Computed values

In the lab, InBr3 (C2/m) shows a = 6.646, b = 11.641, c = 6.633 Å (diffraction, on the paper's own axes). At the PBEsol level, indium(III) bromide (InBr₃) (No. 12) shows a lattice parameter a of 6.768 Å, a cell length b of 11.713 Å, a unit-cell parameter c of 6.922 Å and a unit cell parameter beta of 108.03 degrees. As measured, AgBiS2 (R-3m) has a = 4.07, c = 19.06 Å (β, matildite). As measured, AgBiS2 (matildite, P-3m1) has a density of 6.99 g/cm³ (calculated from cell, X-ray). At the r²SCAN level, silver bismuth disulfide (AgBiS₂) (No. 166) shows a lattice parameter a of 4.026 Å, a unit-cell parameter c of 19.00 Å, a D_calc of 7.117 g cm⁻³ and a mean nearest-neighbour distance of 2.799 Å. According to PBEsol, Y4CSeS (Imma) has a lattice parameter a of 7.562 Å, a cell length b of 10.91 Å, a unit-cell parameter c of 7.827 Å, a D_calc of 4.924 g cm⁻³ and a mean nearest-neighbour distance of 2.559 Å. Measurements on unstrained HfS2 (CdI2 type, P-3m1) find a = 3.62, c = 5.82 Å. Measurements on unstrained HfS2 (hexagonal, P-3m1) find a density of 6.03 g/cm³ (theoretical density). At the HSE06+D3 level, 1T-hafnium disulphide (No. 164) (uniaxial [0001] strain of +2%) shows a lattice parameter a of 3.615 Å, a unit-cell parameter c of 6.143 Å, a D_calc of 5.796 g cm⁻³, a mean nearest-neighbour distance of 2.533 Å, a shortest S–neighbor distance in the first coordination shell of 2.533 Å and a d_max from S to its first coordination shell of 2.533 Å.